Computed values

Pt3Sb (space group #139) was studied in r²SCAN, where its unscreened Drude plasma energy equals 2.09 eV, its smallest principal value of unscreened ħω_p equals 1.13 eV, its lowest plasmon excitation energy equals 14.16 eV, its solar absorptance αs (opaque) equals 40 %, its visible light transmittance of a 10 nm film equals 8 % and its width of the hyperbolic region equals 0.00 eV.

KLiO4S (space group #159) was studied in r²SCAN (remark: without LO-TO splitting), where its ω_max(Γ) equals 1200 cm^-1.

Within r²SCAN, FIrO2 (space group #9) (at a temperature of 600 K) is found to have an upper cut-off frequency enclosing 50% of the integrated spectral thermal conductivity κ(ω) for 100 nm grains of 82 cm^-1 and an upper cut-off frequency enclosing 90% of the integrated spectral thermal conductivity κ(ω) for 100 nm grains of 171 cm^-1.

Within HSE, FeRu5Si4 (space group #123) (remark: not the ground state) is found to have a spin polarisation of the electronic states near the Fermi level of 2.77 % and a maximum site-projected spin moment of 3.670 μ_B.

Within revPBE+D3, cubic BAs (space group F-43m) is found to have a static k value of 9.8.

Re2STe3 (space group P-3m1) was studied in r²SCAN+rVV10 (remark: without LO-TO splitting), where its ω_max(Γ) equals 355 cm^-1.

CaCu3O(PO4)3 (space group P21/m) was studied in r²SCAN, where its maximum local spin magnetic moment μ_spin within a sphere equals 0.95 μ_B, its splitting between spin-up and spin-down bands averaged over the top 1 eV of filled states equals 0.011 eV, its mean spin splitting ⟨ΔEs⟩ of the empty bands (lowest 1 eV) equals 0.011 eV and its energy change from the most favourable altermagnetic order to the most favourable competing order equals -0.2 meV per magnetic atom.

Within r²SCAN with HSE06 band edges, Ni on Sn's site in rutile SnO2 (space group P42/mnm) (in the growth that favours it most) is found to have a defect formation energy at mid-gap of 2.14 eV.

Within r²SCAN+rVV10, RaBrCl (space group Pnma) is found to have an energy above the ground-state hull of 0.0 meV per atom, an energy of cohesion of 4.27 eV per atom, a ρ of 5.70 g/cc and a DFT+SOC formation energy of -2.772 eV per atom.

BaF4Mn (space group #36) was studied in r²SCAN+U, where its maximum local spin magnetic moment μ_spin within a sphere equals 4.20 μ_B and its energy change from the most favourable altermagnetic order to the most favourable competing order equals -9.7 meV per magnetic atom. In experiments on it, the ordered moment is 4.8 μB (for Mn, neutron diffraction).

Br3Ir2La6Ru (space group #12) was studied in r²SCAN+rVV10, where its density of states at the Fermi energy including spin-orbit interaction equals 0.36 per eV per atom.

Within r²SCAN, YCuGa (space group P-6m2) is found to have a principal EFG component Vzz at the Y site of -2.33 ×10²¹ V/m², a ηQ(Y) of 0.00, a principal EFG component Vzz at the Cu site of 7.68 ×10²¹ V/m², a ηQ(Cu) of 0.00, a Cu quadrupolar coupling constant CQ (absolute value) of 40.9 MHz and a highest Cu NQR frequency of 20.4 MHz.

Within r²SCAN shifted to the HSE06 gap, Ga3Na8P6Rb (space group #62) is found to have a theoretical absorption onset relative to the band gap of 0.27 eV, an absorption coefficient at 589 nm from direct transitions of 8.8 per μm and an ideal PCE at 0.5 μm absorber thickness (direct transitions only) of 23.3 %.

tetragonal O3SrZr (at p = 3 GPa) was studied in MACE-MPA-0 (machine-learned potential), where its average volume per atom equals 14.1 Å³ per atom. Experiment gives O3SrZr (Pnma) at ambient pressure a volume of 13.79 Å³/atom (diffraction).

Within r²SCAN, Al3CeNi2 (space group #191) is found to have an interband ε2 at 0.5 eV of 72, an interband ε2 at 0.75 eV of 47, an interband ε2 at 1 eV of 34, an interband ε2 at 1.25 eV of 25, an interband ε2 at 1.5 eV of 19 and an interband ε2 at 2 eV of 13.

Electron carriers in MoN2 (space group #187) was studied in HSE06 + spin-orbit coupling, where its largest ratio of power factor to scattering time at 300 K with a thermopower of at least 100 μV/K in magnitude equals 7.8 ×10¹⁰ W/(m K² s) and its largest ratio of power factor to scattering time at 600 K with a thermopower of at least 100 μV/K in magnitude equals 33 ×10¹⁰ W/(m K² s).

Within r²SCAN+rVV10, a (011) slab of F2FeS6 (space group #2) (S termination above S and F) is found to have a local magnetic moment of the topmost Fe atoms of 3.22 μ_B.

CuSe4Tl2V (space group #31) was studied in r²SCAN+rVV10, where its average volume per atom equals 26.2 Å³ per atom.

Within r²SCAN, Sr3(AsO4)2 (space group R-3m) is found to have a bulk modulus K of 92 GPa.

Substitutional Ca on the Y site (Ca_Y) in Cu2O2ScSe2Y (space group #99) (on 1 of 4 sublattice sites) was studied in HSE, where its theoretical maximum bandgap in the neighbourhood of the Fermi energy equals 2.076 eV and its theoretical gap between the highest occupied and lowest unoccupied levels equals 0.000 eV.

Mn2Os(CN)6 (space group P-31m) was studied in r²SCAN, where its pressure derivative of the band gap equals -51.8 meV/GPa, its theoretical V(dE_g/dV) equals 3.43 eV, its theoretical aV (lowest direct gap) equals 3.74 eV, its logarithmic volume derivative of the magnetic moment equals 0.14 and its bulk modulus equals 66.2 GPa.

Mg5Sc (space group #12) was studied in r²SCAN, where its average volume per atom equals 22.9 Å³ per atom.

AgPt8 (space group #139) was studied in vdW-DF3-opt1, where its D(E) averaged from about 0.2 eV below to about 0.2 eV above EF equals 1.506 states/eV per atom.

Cs2As2TeSSe4 (space group P1) was studied in GGA-PBEsol, where its formation energy per atom equals -0.43 eV per atom.

Within r²SCAN+rVV10 shifted to the HSE06 gap, tolbachite (Cl2Cu) is found to have a refractive index n (λ → ∞) of 2.05, a high-frequency relative permittivity of 4.19, a real part of the complex refractive index at 589 nm of 2.20, a long-wavelength Δn of 0.571, a Δn at 589 nm of 0.815 and an Abbe number Vd of 6.0.

Within r²SCAN, Y2Co5Zn5 (space group Pmmm) is found to have a plasma energy ħω_p of 3.99 eV, a √⟨v_F²⟩ of 4.28 ×10⁵ m/s, an interconnect figure of merit ρλ of 15.6 ×10⁻¹⁶ Ω m², a minimum plasma frequency of 2.97 eV, a largest principal plasma frequency of 5.16 eV and a ρ0λ along the best axis of 10.6 ×10⁻¹⁶ Ω m².

KNaPuCl6 (space group P-31c) was studied in r²SCAN+U, where its energy above the ground-state hull equals 1 meV per atom and its ρ equals 3.01 g/cc.

Within r²SCAN+U, BiNiO3 (space group #2) is found to have a dω_max/dP of 2.5 cm-1/GPa, a Gruneisen parameter of the highest phonon mode of 0.53, a smallest Gruneisen parameter of phonon modes at 50 cm-1 and above of -2.1 and a bulk modulus of 120 GPa.

Within PET-OMat-S+D3(BJ) (machine-learned potential), HfSn2SSe5 (space group P3m1) is found to have a C44 of 8.08 GPa and a VRH Poisson's ratio of 0.265.

Ba3Cu2Al9 (space group Immm) was studied in r²SCAN, where its interband ε2 at 0.5 eV equals 59, its interband ε2 at 0.75 eV equals 49, its interband ε2 at 1 eV equals 33, its interband ε2 at 1.25 eV equals 27, its interband ε2 at 1.5 eV equals 26 and its interband ε2 at 2 eV equals 27.

Hf2Pd4ZnAl (space group P-3m1) was studied in r²SCAN, where its theoretical Eg (with SOC) equals 0.00 eV.

Within r²SCAN+rVV10, BaSi6N8 (space group Imm2) is found to have an average volume per atom of 11.9 Å³ per atom.